DFT results

monoclinic ordered Si0.5Sn0.5 (C2/c, monoclinic) / HSEsol / calculated band gap 0.66 eV
MoCr2PtN (P4/mmm) / r2SCAN / n(Mo 4d) per atom summed over filled states 5.0 / mean energy of the filled molybdenum 4d states measured from the Fermi level -3.13 eV / n(Cr 3d) per atom summed over filled states 4.8 / mean energy of the filled chromium 3d states measured from the Fermi level -2.54 eV / n(Pt 5d) per atom summed over filled states 8.9 / mean energy of the filled platinum 5d states measured from the Fermi level -3.99 eV
zinc-blende Si0.5Ge0.5, pair made of a silicon vacancy and a silicon vacancy, chemically ordered alloy / HSE06 (remark: v_Si–v_Si(+1) can rearrange into a lower defect; v_Si–v_Si(0) can rearrange into a lower defect; v_Si–v_Si can rearrange into a lower defect) / trap level Et − Ev (+1/0) 0.14 eV / donor ionization energy (+1/0) 0.96 eV
monoclinic Zr7PtSi8 (Cm, monoclinic) / HSEsol / calculated band gap 0.00 eV
Cd2CoO4 (P21/c) / r2SCAN+U / volume 11.2 Å3/atom
rhombohedral VNiRh2 (R-3m, rhombohedral) / r2SCAN / C11 429 GPa / C12 156 GPa / C13 130 GPa / C33 428 GPa / C44 101 GPa / C14 -9.0 GPa
Ba5Mn3O12Cl (P63/m) / r2SCAN+U shifted to the HSE06 gap / n(E ⊥ c) at 589 nm 1.97 / refractive index along the c axis at 589 nm 1.98
Mg14GeTe16 (Cmm2) / HSE06 / calculated band gap 1.52 eV
TaRhPt4 (C2/m) / r2SCAN / interband part of Im ε(ω) at a photon energy of 0.5 eV 124 / interband part of Im ε(ω) at a photon energy of 0.75 eV 86 / interband part of Im ε(ω) at a photon energy of 1 eV 54 / interband part of Im ε(ω) at a photon energy of 1.25 eV 39 / interband part of Im ε(ω) at a photon energy of 1.5 eV 33 / interband part of Im ε(ω) at a photon energy of 2 eV 27
La2ZnSb4 (P-4m2) / r2SCAN+rVV10 / interband part of Im ε(ω) at a photon energy of 0.5 eV 25 / interband part of Im ε(ω) at a photon energy of 0.75 eV 20 / interband part of Im ε(ω) at a photon energy of 1 eV 13 / interband part of Im ε(ω) at a photon energy of 1.25 eV 8.0 / interband part of Im ε(ω) at a photon energy of 1.5 eV 7.8 / interband part of Im ε(ω) at a photon energy of 2 eV 13
Cs2Ge4O9 (P63/m) / r2SCAN with spin–orbit coupling / spin-orbit-induced spin splitting in the valence band 0.00 meV / spin-splitting coefficient αVB 0.00 eV Å / magnitude of the conduction-band spin splitting 0.00 meV / SOC-induced spin-splitting parameter α (conduction band) 0.00 eV Å
wurtzite-derived Mg2SbN3 (Cmc21, orthorhombic), nitrogen vacancy, crystallographic site 8b, atomic coordinates (0.16, 0.17, 0.39) / HSE06 (remark: further charges may be stable) / trap level Et − Ev (+1/0) 2.66 eV / donor ionization energy (+1/0) 0.04 eV
tetragonal Ba2BeN2 (I4/mmm, tetragonal) / PBEsol+D3(BJ) / volume 19.1 Å3/atom
monoclinic Na2MgUSe4 (P2/m, monoclinic) / r2SCAN+rVV10 / cohesive energy 4.11 eV/atom / crystallographic density Dx 5.33 g/cm3
orthorhombic ordered Ga0.5Al0.5P (Pmm2, orthorhombic) / AM05 (remark: doubtful: it includes the strain energy of another functional's geometry) / formation energy -0.47 eV/atom
tetragonal ordered Mg0.625Zn0.375 (I4/mcm, tetragonal) / r2SCAN / volume 19.3 Å3/atom
orthorhombic Ag2HgSiS4 (Pmn21, orthorhombic) / HSE06 with spin–orbit coupling / intrinsic electrical conductivity divided by the relaxation time at 900 K 0.00017 ×10¹⁸ per Ω m s
monoclinic TlTh2(PO4)3 (C2/c, monoclinic) / r2SCAN / avg. Bader vol. (Tl) 28.8 Å³ / avg. Bader vol. (Th) 16.9 Å³ / avg. Bader vol. (P) 2.8 Å³ / avg. Bader vol. (O) 14.6 Å³
orthorhombic Na5VO5 (Pbcm, orthorhombic) / r2SCAN / κ_lat along the a axis at 300 K from the phonon Boltzmann equation in r2SCAN 2.05 W m⁻¹ K⁻¹ / lattice thermal conductivity along the b axis at 300 K (BTE, r2SCAN) 1.65 W m⁻¹ K⁻¹ / phonon thermal conductivity along the c axis at 300 K from r2SCAN Boltzmann transport calculations 2.16 W m⁻¹ K⁻¹ / r2SCAN BTE mean free path Λ50 at 50% thermal conductivity accumulation at 300 K 9.3 nm / direction-averaged phonon thermal conductivity of the isotopically pure crystal at 300 K from the Boltzmann transport equation with r2SCAN 1.96 W m⁻¹ K⁻¹ / four-phonon contribution to the total scattering rate of heat-carrying phonons at 300 K (BTE, r2SCAN) 13.4 %
tetragonal Ni (I4/mmm, tetragonal) / r2SCAN / ωp 7.78 eV / Fermi-surface rms average of vF 4.93 ×10⁵ m/s / product of resistivity and mean free path 4.54 ×10⁻¹⁶ Ω m² / plasma frequency along the direction where it is lowest 7.46 eV / maximum plasma frequency 8.39 eV / resistivity–mean free path product along the best axis 3.50 ×10⁻¹⁶ Ω m² [lab value: Ni (Fm-3m): plasma energy = 4.9 eV, product of resistivity and mean free path = 18.3 10⁻¹⁶ Ω m² (film, 295 K, by Fuchs' model, Fuchs-Sondheimer fit of resistivity against thickness)]
monoclinic K2AgYBr6 (P21/c, monoclinic) / r2SCAN+rVV10 / electric field gradient (EFG) Vzz at yttrium nuclei 0.82 ×10²¹ V/m² / η of the EFG at Y 0.10
amorphous Al40O60, titanium substitutional on aluminum, mean of the individual site values / r2SCAN (remark: the same calculation in HSE06 failed its lab check; a learned potential made the glass) / trap level Et − Ev (+1/0) 2.74 eV / acceptor ionization energy (0/-1) 4.31 eV
P6/mmm TaB2(0001) on P21212 Pd7Se4(110) / r2SCAN+rVV10 / ideal work of separation 3.88 J/m² / d_min (film–substrate) 2.52 Å / work function difference (TaB2 minus Pd7Se4) -0.41 eV
tetragonal NbGeAs (P4/nmm, tetragonal), (100)-oriented surface, thickness t = 10.7 Å / r2SCAN / surface energy σ 1.61 J/m²